Simulation summary

Crystal	Symmetry	Theory	Result	observed
SnVS2	R-3m	HSE	calculated VBM–CBM gap 0.00 eV	-
Tl3Cr2O8 (thallium chromium oxide)	R-3m, no. 166	HSE	calculated VBM–CBM gap 0.76 eV	-
ordered Ge0.4375Si0.5625	P1, no. 1	r²SCAN	elastic constant C24 0.0 GPa; elastic constant C25 0.1 GPa; elastic constant C26 0.0 GPa; elastic constant C34 0.0 GPa; elastic constant C35 0.1 GPa; elastic constant C36 0.0 GPa	-
SrVO3 (strontium vanadium oxide)	Cmcm, no. 63	r²SCAN+U	effective density of states in the valence band at 300 K 2.9e+21 per cm³; VB1–VB2 splitting in the spin channel of the VBM 0.00 eV; separation of the valence-band edges of the two spin channels 2.07 eV	-
Cs2NbCl4F2	C2/m	r²SCAN+rVV10	ΔHf -2.50 eV per atom	-
Hf4AlC3 (hafnium aluminum carbide)	P6_3/mmc, no. 194	r²SCAN	ρ 11.07 g/cm³; decomposition energy (negative if stable) 0 meV per atom; E_coh per atom 7.43 eV per atom; D(EF) 0.16 per eV per atom	-
EuRh3B2	P6/mmm	r²SCAN	V/N 13.3 Å³/atom	volume 13.16 Å³/atom (diffraction)
N2TeSe2	C2/m, no. 12	r²SCAN+rVV10	a-axis hole mass mh,a 0.54 m_e; b-axis hole mass mh,b 0.61 m_e	-